r²SCAN+D3(BJ) run on hexagonal InTe (P-6m2) finished: lowest zone-centre optic mode frequency (negative when imaginary) = 16.04 cm-1, direction-averaged lattice contribution to the thermal conductivity at 300 K = 5.223 W m⁻¹ K⁻¹, in-plane (⊥ c) lattice thermal conductivity at 300 K = 7.329 W m⁻¹ K⁻¹, κph ∥ c at 300 K = 1.012 W m⁻¹ K⁻¹, average lattice thermal conductivity of the isotopically pure crystal at 300 K = 5.306 W m⁻¹ K⁻¹ [expt.: InTe (I4/mcm): thermal conductivity = 1 W/(m K) (300 K), thermal conductivity = 0.5 W/(m K) (300 K, lattice part, approximate), thermal conductivity = 1.2 W/(m K) (single crystal, along c, 300 K, less the electrons' part, PPMS thermal transport option)]
DFT-PBEsol run on KMgSbCl6 (P312) finished: lowest zone-centre optic mode frequency (negative when imaginary) = 32.15 cm-1, mean high-frequency relative permittivity = 3.145, direction-averaged n(0) = 1.774, birefringence Δn (ne − no) = -0.168